Q: What does optB88-vdW give for rock-salt scandium nitride (No. 225) (+1.5% biaxial strain parallel to (110))?
A: The lowest optical phonon at the zone centre (negative if imaginary) is 236.5 cm⁻¹.

Q: What does r2SCAN meta-GGA give for AuReO4 (Cmcm)?
A: The shear modulus is 6 GPa and the Young's modulus is 16 GPa.

Q: What does HSE06 hybrid DFT give for thortveitite-type cadmium pyroarsenate?
A: The calculated least direct gap is 4.20 eV, the density is 5.30 g/cm³ and the energy above competing phases is -5 meV/atom.

Q: What does r2SCAN+SOC give for electron carriers in Ag2Al2Te3Se (No. 5)?
A: The Seebeck coefficient at 300 K (doping 1e+18 per cm³) is -257 μV/K, the Seebeck coefficient at 300 K (doping 1e+19 per cm³) is -96 μV/K and the Seebeck coefficient at 300 K (doping 1e+20 per cm³) is -27 μV/K.

Q: What does r2SCAN+SOC give for electrons in Bi4V2O11 (P-1)?
A: The highest power factor over relaxation time (300 K) is 10 ×10¹⁰ W/(m K² s), the highest power factor over relaxation time (600 K) is 19 ×10¹⁰ W/(m K² s) and the highest power factor over relaxation time (900 K) is 20 ×10¹⁰ W/(m K² s).

Task: estimate the OFR2 result for TiCr5Al2 (No. 115).
Answer: density of states within about 0.2 eV of the Fermi level 0.740 states/eV per atom

Task: estimate the r2SCAN with HSE06 band edges result for Co on Ba's site in rock-salt BaO (Fm-3m) (remark: further charges may be stable).
Answer: transition level above valence band (+2/+1) 1.18 eV and transition level below conduction band (+2/+1) 2.15 eV

Task: estimate the r2SCAN+rVV10 result for lithium nitrate (No. 167).
Answer: volume 9.2 Å³ per atom

Task: estimate the r2SCAN+rVV10 result for the Cu3Sn (021)/MoSe2 (0001) interface (remark: this method failed a lab check: work of separation).
Answer: work of separation 0.52 J/m²

Task: estimate the rev-vdW-DF2 result for copper aluminum ditelluride (No. 160) (remark: without LO-TO splitting).
Answer: highest zone-center phonon frequency 347 cm⁻¹

Q: What does r2SCAN meta-GGA give for YbPdGa (No. 62)?
A: The elastic constant (C44) is 40.5 GPa, the elastic constant (C55) is 24.7 GPa and the elastic constant (C66) is 13.3 GPa.

Q: What does r2SCAN meta-GGA give for SrAg4Ge2 (No. 65)?
A: The net magnetic moment is 0.00 μB per atom.

Q: What does r2SCAN meta-GGA give for La5Nb2O12 (No. 12)?
A: The volume is 15.6 Å³ per atom.

Task: estimate the r2SCAN meta-GGA result for Ta6Fe5Co (Immm).
Answer: field gradient Vzz (Co) 0.35 ×10²¹ V/m², field gradient's asymmetry (Co) 0.14, quadrupole coupling size (Co) 3.59 MHz and highest NQR line (Co) 0.767 MHz

Q: What does r2SCAN meta-GGA give for Na6ZnF12 (No. 148)?
A: The magnetisation is 0.19 T and the spin polarisation at Fermi level is -100 %.

Q: What does r2SCAN meta-GGA give for HfTiAs2 (No. 186)?
A: The states at the Fermi level is 0.39 per eV per atom.

Task: estimate the r2SCAN+rVV10 result for Mn3Pd2 (No. 47).
Answer: bulk modulus 129 GPa

Q: What does GGA-PBEsol give for Pd6AuIn8(11-20) (No. 148) (7.8 Å thick film)?
A: The work function is 4.47 eV.

Task: estimate the r2SCAN meta-GGA result for non-crystalline nickel-palladium-phosphorus (40 at.% Ni, 40 at.% Pd and 20 at.% P) (remark: a learned potential made the glass).
Answer: density 9.31 g/cm³

Task: estimate the r2SCAN+rVV10 result for a neutral V_Ti center in ZrTiSe4 (No. 10) (under titanium-rich conditions).
Answer: formation energy 6.13 eV

Q: What does r2SCAN meta-GGA give for the Hf_Si-V_O associate in α-quartz silica (No. 154) (remark: Hf_Si–v_O(+2) may not be converged)?
A: The metastable transition level above valence band (+2/+1) is 3.01 eV.

Q: What does r2SCAN meta-GGA give for SrPtZn (No. 129)?
A: The width of hyperbolic range is 0.00 eV and the mean interband ε2 from 800 to 2500 nm is 28.

Task: estimate the r2SCAN meta-GGA result for GaAl2P3 (No. 9) (at a temperature of 300 K).
Answer: frequency below which heat is carried in 100 nm grains (50%) 103 cm-1 and frequency below which heat is carried in 100 nm grains (90%) 219 cm-1

Task: estimate the r2SCAN+U result for Zn2VO(PO4)2 (I4cm).
Answer: bulk modulus 79 GPa

Q: What does HSE06 hybrid DFT give for SrPbO2 (No. 59)?
A: The calculated band gap is 2.06 eV.

Task: estimate the r2SCAN+rVV10 result for Rb3Sm2AcTe6 (No. 12).
Answer: hole mass (along a) 0.47 m_e, hole mass (along b) 0.48 m_e and hole mass (normal to the ab plane) 2.5 m_e

Q: What does r2SCAN meta-GGA give for the 121Sb Mössbauer spectrum of CuAu6Sb (P4/mmm)?
A: The isomer shift against InSb (Sb) is -3.13 mm/s, the quadrupole coupling (Sb) is -5.59 mm/s, the field gradient Vzz (Sb) is 12.8 ×10²¹ V/m² and the field gradient's asymmetry (Sb) is 0.00.

Task: estimate the r2SCAN+rVV10 with HSE06 band edges result for P-3m1 Li2CeP2(10-11) on Pnma Sb2Se3(100).
Answer: valence offset (film less substrate) -0.06 eV and conduction offset (film less substrate) 0.03 eV

Q: What does r2SCAN meta-GGA give for SrRh2B2 (Fddd)?
A: The volume is 15.1 Å³ per atom.
As measured, it has a volume of 15.02 Å³/atom (diffraction).

Task: estimate the r2SCAN+rVV10 result for glassy Se0.47S0.24Ge0.23Sb0.06 (remark: a learned potential made the glass; this method failed its lab check; its conductivities tend to be low).
Answer: Allen-Feldman thermal conductivity at 300 K 0.130 W/(m K) and thermal diffusivity at 300 K 0.104 mm²/s

Task: estimate the r2SCAN+rVV10 result for Ca2MgBi2 (No. 72).
Answer: energy above hull 51 meV/atom, cohesive energy 3.12 eV/atom, density 5.46 g/cm³ and formation energy with spin-orbit coupling -0.823 eV/atom

Q: What does r2SCAN+rVV10 give for LiPaSnSe4 (No. 74)?
A: The energy above hull is 42 meV/atom, the cohesive energy is 4.42 eV/atom, the density is 5.52 g/cm³ and the formation energy with spin-orbit coupling is -1.174 eV/atom.